{"formula": "TiW₃", "sg": "Immm", "case": "(0 1 3) surface plane", "xc": "DFT-r2SCAN", "work function [eV]": 3.99}
{"formula": "AlGaAs₂(100) [zincblende (110)]/gallium arsenide (110)", "xc": "r2SCAN+rVV10", "work of separation [J/m²]": 1.86, "shortest distance across [Å]": 2.45, "interface dipole [eV]": -0.06}
{"formula": "LuCuS₂", "sg": "Pnma", "xc": "DFT-r2SCAN", "volume [Å³ per atom]": 19.7, "lab value": "volume 20.06 Å³/atom (diffraction)"}
{"formula": "BaHAt", "sg": "P4/nmm", "xc": "mBEEF", "remark": "doubtful: it includes the strain energy of another functional's geometry", "formation energy [eV per atom]": -1.42}
{"formula": "scandium orthoniobate", "sg": "Cmmm", "case": "ε_[100] = +1.6%, uniaxial", "xc": "DFT-PBEsol", "lattice constant a [Å]": 6.754, "lattice constant b [Å]": 6.838, "lattice constant c [Å]": 3.095, "density [g/cm³]": 4.691, "mean distance to the nearest neighbour [Å]": 2.002, "shortest distance from O to its first shell of neighbours [Å]": 1.969}
{"formula": "La2Ni2Cu3", "sg": "C2/m", "xc": "DFT-r2SCAN", "unscreened plasma energy of free electrons [eV]": 3.42, "least unscreened plasma energy over polarisations [eV]": 2.60, "lowest plasmon [eV]": 11.09, "plasmonic quality −ε1/ε2 at 633 nm": 0.25, "sunlight absorbed by an opaque piece [%]": 39, "daylight through a 10 nm film [%]": 26}
{"formula": "Sc₂MgGa₂", "sg": "P4/mbm", "xc": "DFT-r2SCAN", "field gradient Vzz (Sc) [×10²¹ V/m²]": 2.57, "field gradient's asymmetry (Sc)": 0.76, "quadrupole coupling size (Sc) [MHz]": 13.7, "highest NQR line (Sc) [MHz]": 2.75, "field gradient Vzz (Mg) [×10²¹ V/m²]": 0.58, "field gradient's asymmetry (Mg)": 0.00}
{"formula": "Ca₃H₅Br", "sg": "Cmcm", "xc": "r2SCAN shifted to the HSE06 gap", "onset of direct absorption at 1 per μm [eV]": 3.87, "calculated onset above band gap [eV]": 0.76, "onset of direct absorption at 10 per μm [eV]": 4.21, "direct absorption at 589 nm [per μm]": 0.00, "efficiency of an ideal solar cell 0.5 μm thick by direct absorption [%]": 0.2}